ordered Sr0.5Ca0.5O2 (C2/m) was studied in r²SCAN, where its volume equals 13.7 Å³ per atom.
C28H24N2O4S4 (P-1) was studied in r²SCAN+rVV10, where its volume equals 9.9 Å³ per atom. Experiment gives it a volume of 10.78 Å³/atom (296 K, diffraction).
Within r²SCAN+rVV10, the cesium thallium chloride Cs5TlCl6 (C2/m) is found to have a volume of 39.7 Å³ per atom.
Fe2RuZnC (P4/mmm) was studied in r²SCAN, where its volume equals 11.7 Å³ per atom.
Within r²SCAN+U, the copper vanadium oxide CuV2O6 (C2/c) is found to have a volume of 13.1 Å³ per atom.
AlSeH (P1) was studied in HSE06+D3(BJ), where its volume equals 20.5 Å³ per atom.
BaCoCm2S5 (I4/mcm) was studied in r²SCAN, where its volume equals 22.6 Å³ per atom.
Within SevenNet-l3i5 (machine-learned potential), the Ru-Cu-Al compound RuCu3Al (I4mm) is found to have a volume of 12.9 Å³ per atom.
Within AM05, the V-Mn-Al compound VMn2Al (Fm-3m) (remark: doubtful) is found to have a volume of 11.8 Å³ per atom.
Within r²SCAN+rVV10, the rubidium indium bromide RbIn4Br5 (I4/m) is found to have a volume of 36.1 Å³ per atom.
Within LDA, the lead zirconium oxide PbZrO3 (P4mm) is found to have a volume of 14.1 Å³ per atom. As measured, PbZrO3 (Pbam) has a volume of 14.25 Å³/atom (300 K, diffraction).
Within r²SCAN, Ba2Au7Sb (P-4m2) is found to have a volume of 24.8 Å³ per atom.
Within PBEsol, the rubidium europium selenide RbEuSe2 (R-3m) is found to have a volume of 31.2 Å³ per atom.
B19 TiAu martensite (uniaxially strained by +1.5% along [010]) was studied in PBEsol, where its volume equals 16.3 Å³ per atom. In the lab, unstrained TiAu (Pm-3m) shows a volume of 17.23 Å³/atom (diffraction).
the Ta-Cu compound TaCu2 (Fd-3m) was studied in PBEsol, where its volume equals 13.3 Å³ per atom.
Within HSE12, the V-Ni-Pt-Pd compound V2NiPt2Pd (Pmm2) is found to have a volume of 13.4 Å³ per atom.
KNa4CuO2Se (P4/mmm) was studied in r²SCAN, where its volume equals 20.7 Å³ per atom.
Within r²SCAN+rVV10, ZnAlSbTe (Pmm2) is found to have a volume of 28.7 Å³ per atom.
the aluminum selenide AlSe (I4/mmm) was studied in HSE06, where its volume equals 19.9 Å³ per atom.
TmSiO (R-3m) was studied in r²SCAN, where its volume equals 16.4 Å³ per atom.
the Mg-Y compound MgY2 (I4/mmm) was studied in r²SCAN+SOC, where its volume equals 29.7 Å³ per atom.
Within r²SCAN+rVV10, the barium gold arsenide BaAuAs (P-6m2) is found to have a volume of 27.1 Å³ per atom.
the Zr-Ta compound ZrTa5 (Cmmm) was studied in r²SCAN, where its volume equals 18.7 Å³ per atom.
Within LDA, In3GaTeS3 (Pm) (+1% biaxial strain in the (001) plane) (remark: doubtful: it relaxed to a cell whose proportions differ from the given one's by over 8%) is found to have a volume of 23.9 Å³ per atom.